DFT results

Q: What does r²SCAN give for tetragonal Mo5GeB2 (I4/mcm)?
A: The B_0 is 272 GPa.

Q: What does GGA-PBEsol give for rhombohedral SnSi3O8 (R3m)?
A: The direction-averaged hole mass m_h (harmonic mean) is 2.165 m_0.

Q: What does r2SCAN+rVV10, at 0 K, by one route give for KH3TeO4 (P21)?
A: The spontaneous polarization is 51.6 μC/cm².

Task: estimate the PET-OMAD-S (machine-learned potential) result for cubic BaF2 (Fm-3m) (remark: without LO-TO splitting).
Answer: highest optical phonon frequency at Γ 236 1/cm
Experimentally, it has a highest zone-centre phonon of 240.9 cm⁻¹ (fluorite, single crystal, 300 K, Raman spectroscopy).